B2 KCl; G₀W₀@r2SCAN; minimum over k of Ec(k) − Ev(k) in r2SCAN-based G0W0: 8.55 eV; lowest direct bandgap relative to the fundamental bandgap (one-shot GW from r2SCAN): 0.25 eV; vs measured: KCl (Fm-3m): band gap 8.5 eV
TaIrSn [F-43m], start: r²SCAN; G₀W₀@r2SCAN; minimum over k of Ec(k) − Ev(k) in r2SCAN-based G0W0: 2.11 eV; lowest direct bandgap relative to the fundamental bandgap (one-shot GW from r2SCAN): 0.76 eV; vs measured: smallest direct gap 2.4 eV (powder, diffuse reflectance)
CuAlP2Se6 [P-31c], start: r²SCAN; G₀W₀@r2SCAN; minimum over k of Ec(k) − Ev(k) in r2SCAN-based G0W0: 1.44 eV; lowest direct bandgap relative to the fundamental bandgap (one-shot GW from r2SCAN): 0.05 eV
ordered In0.5Al0.5F2 [P4/mmm], start: r²SCAN; G₀W₀@r2SCAN; minimum over k of Ec(k) − Ev(k) in r2SCAN-based G0W0: 5.74 eV; lowest direct bandgap relative to the fundamental bandgap (one-shot GW from r2SCAN): 0.05 eV
MoOCl4 [I4]; G₀W₀@r2SCAN; minimum over k of Ec(k) − Ev(k) in r2SCAN-based G0W0: 2.85 eV; lowest direct bandgap relative to the fundamental bandgap (one-shot GW from r2SCAN): 0.11 eV
Ge2 P2 S6 [Pc], start: r²SCAN; G₀W₀@r2SCAN; minimum over k of Ec(k) − Ev(k) in r2SCAN-based G0W0: 3.35 eV; lowest direct bandgap relative to the fundamental bandgap (one-shot GW from r2SCAN): 0.07 eV
Li7 O6 Ta1 [R3]; G₀W₀@r2SCAN; minimum over k of Ec(k) − Ev(k) in r2SCAN-based G0W0: 7.48 eV; lowest direct bandgap relative to the fundamental bandgap (one-shot GW from r2SCAN): 0.22 eV
RbLuMg3Se5 [R3m]; G₀W₀@r2SCAN; minimum over k of Ec(k) − Ev(k) in r2SCAN-based G0W0: 4.03 eV; lowest direct bandgap relative to the fundamental bandgap (one-shot GW from r2SCAN): 0.28 eV
Ba1 Nb1 O6 Sr1 Y1 [F-43m]; G₀W₀@r2SCAN; minimum over k of Ec(k) − Ev(k) in r2SCAN-based G0W0: 4.97 eV; lowest direct bandgap relative to the fundamental bandgap (one-shot GW from r2SCAN): 0.00 eV
Ac2 Al1 O6 Sc1 [Fm-3m], start: r²SCAN; G₀W₀@r2SCAN; minimum over k of Ec(k) − Ev(k) in r2SCAN-based G0W0: 5.68 eV; lowest direct bandgap relative to the fundamental bandgap (one-shot GW from r2SCAN): 0.00 eV
(ClO2)PF6 [Cmm2], start: r²SCAN; G₀W₀@r2SCAN; minimum over k of Ec(k) − Ev(k) in r2SCAN-based G0W0: 6.35 eV; lowest direct bandgap relative to the fundamental bandgap (one-shot GW from r2SCAN): 0.01 eV
BaCdSbH [P3m1], start: r²SCAN; G₀W₀@r2SCAN; minimum over k of Ec(k) − Ev(k) in r2SCAN-based G0W0: 1.81 eV; lowest direct bandgap relative to the fundamental bandgap (one-shot GW from r2SCAN): 0.05 eV
Cd1 Na1 Rb1 Se2 [I-4m2], start: r²SCAN; G₀W₀@r2SCAN; minimum over k of Ec(k) − Ev(k) in r2SCAN-based G0W0: 2.61 eV; lowest direct bandgap relative to the fundamental bandgap (one-shot GW from r2SCAN): 0.00 eV
ordered K1.5Na0.5AuP [Pm], start: r²SCAN; G₀W₀@r2SCAN; minimum over k of Ec(k) − Ev(k) in r2SCAN-based G0W0: 1.71 eV; lowest direct bandgap relative to the fundamental bandgap (one-shot GW from r2SCAN): 0.12 eV
Ga1 Nb1 O4 [I41md]; G₀W₀@r2SCAN; minimum over k of Ec(k) − Ev(k) in r2SCAN-based G0W0: 3.67 eV; lowest direct bandgap relative to the fundamental bandgap (one-shot GW from r2SCAN): 0.00 eV
Ca1 O6 Sr2 Te1 [P21/c], start: r²SCAN; G₀W₀@r2SCAN; minimum over k of Ec(k) − Ev(k) in r2SCAN-based G0W0: 6.33 eV; lowest direct bandgap relative to the fundamental bandgap (one-shot GW from r2SCAN): 0.08 eV
Ba2HfSe4 [I4/mmm], start: r²SCAN; G₀W₀@r2SCAN; minimum over k of Ec(k) − Ev(k) in r2SCAN-based G0W0: 1.81 eV; lowest direct bandgap relative to the fundamental bandgap (one-shot GW from r2SCAN): 0.18 eV
Br2 H6 N2 Sn1 [Imm2], start: r²SCAN; G₀W₀@r2SCAN; minimum over k of Ec(k) − Ev(k) in r2SCAN-based G0W0: 3.87 eV; lowest direct bandgap relative to the fundamental bandgap (one-shot GW from r2SCAN): 0.00 eV
K4 Po3 [R-3m], start: r²SCAN; G₀W₀@r2SCAN; minimum over k of Ec(k) − Ev(k) in r2SCAN-based G0W0: 2.19 eV; lowest direct bandgap relative to the fundamental bandgap (one-shot GW from r2SCAN): 0.00 eV
KNaNb2O6 [Cm]; G₀W₀@r2SCAN; minimum over k of Ec(k) − Ev(k) in r2SCAN-based G0W0: 3.82 eV; lowest direct bandgap relative to the fundamental bandgap (one-shot GW from r2SCAN): 0.32 eV
LiNbO3-type ZnTiO3; G₀W₀@r2SCAN; minimum over k of Ec(k) − Ev(k) in r2SCAN-based G0W0: 4.94 eV; lowest direct bandgap relative to the fundamental bandgap (one-shot GW from r2SCAN): 0.06 eV; vs measured: ZnTiO3 (R-3): band gap 3.06 eV
CaTeO4 [Pbcn]; G₀W₀@r2SCAN; minimum over k of Ec(k) − Ev(k) in r2SCAN-based G0W0: 5.33 eV; lowest direct bandgap relative to the fundamental bandgap (one-shot GW from r2SCAN): 0.00 eV
YAsOSe2 [P21/m]; G₀W₀@r2SCAN; minimum over k of Ec(k) − Ev(k) in r2SCAN-based G0W0: 0.56 eV; lowest direct bandgap relative to the fundamental bandgap (one-shot GW from r2SCAN): 0.00 eV
Ge2As2Te5 [P-3m1]; G₀W₀@r2SCAN; minimum over k of Ec(k) − Ev(k) in r2SCAN-based G0W0: 0.60 eV; lowest direct bandgap relative to the fundamental bandgap (one-shot GW from r2SCAN): 0.12 eV
Ge1 Mg1 Na2 S4 [Pc], start: r²SCAN; G₀W₀@r2SCAN; minimum over k of Ec(k) − Ev(k) in r2SCAN-based G0W0: 4.59 eV; lowest direct bandgap relative to the fundamental bandgap (one-shot GW from r2SCAN): 0.00 eV
BaSiF6 [R-3]; G₀W₀@r2SCAN; minimum over k of Ec(k) − Ev(k) in r2SCAN-based G0W0: 12.89 eV; lowest direct bandgap relative to the fundamental bandgap (one-shot GW from r2SCAN): 0.00 eV
ordered Rb2Mg0.5Zn0.5O2 [I222]; G₀W₀@r2SCAN; minimum over k of Ec(k) − Ev(k) in r2SCAN-based G0W0: 4.86 eV; lowest direct bandgap relative to the fundamental bandgap (one-shot GW from r2SCAN): 0.12 eV
Cd3 Se5 Sn1 [P1], start: r²SCAN; G₀W₀@r2SCAN; minimum over k of Ec(k) − Ev(k) in r2SCAN-based G0W0: 1.77 eV; lowest direct bandgap relative to the fundamental bandgap (one-shot GW from r2SCAN): 0.00 eV
Ca1 F3 Li1 [Pnma], start: r²SCAN; G₀W₀@r2SCAN; minimum over k of Ec(k) − Ev(k) in r2SCAN-based G0W0: 12.76 eV; lowest direct bandgap relative to the fundamental bandgap (one-shot GW from r2SCAN): 0.00 eV
2H-PbI2, start: r²SCAN; G₀W₀@r2SCAN; minimum over k of Ec(k) − Ev(k) in r2SCAN-based G0W0: 3.49 eV; lowest direct bandgap relative to the fundamental bandgap (one-shot GW from r2SCAN): 0.00 eV; vs measured: band gap 2.32 eV (298 K, direct)
Ir2 S4 Zn1 [Fd-3m], start: r²SCAN; G₀W₀@r2SCAN; minimum over k of Ec(k) − Ev(k) in r2SCAN-based G0W0: 1.83 eV; lowest direct bandgap relative to the fundamental bandgap (one-shot GW from r2SCAN): 0.02 eV
ScRhO3 [R3c], start: r²SCAN; G₀W₀@r2SCAN; minimum over k of Ec(k) − Ev(k) in r2SCAN-based G0W0: 2.50 eV; lowest direct bandgap relative to the fundamental bandgap (one-shot GW from r2SCAN): 0.06 eV